First-principles data

crystal, space group, case, functional, remark, result, measured
AuRhCu2, P4/mmm, -, PBEsol, doubtful, Drude plasma energy ħω_p averaged over directions 4.963 eV; unscreened plasma energy in the basal plane 4.863 eV, -
BaRuIn3, Pm-3m, -, PBEsol, -, Drude plasma energy ħω_p averaged over directions 2.922 eV; direction-averaged resistivity scaling figure of merit (ρ0λ) 22.38 10⁻¹⁶ Ω m²; Poisson's ratio (Hill) 0.293; polycrystalline P-wave velocity 3.971 km/s; vt (polycrystal) 2.147 km/s; Debye temperature (elastic) 237.2 K, -
delta-hafnium nitride, -, +1.6% strain applied along the [111] axis, r2SCAN, doubtful: the differences between the cells may be largely numerical noise or rounding, Drude plasma energy ħω_p averaged over directions 9.196 eV, "HfN (Fm-3m): plasma energy 8.01 eV (film, 295 K, Drude-Lorentz fit to published optical spectra)"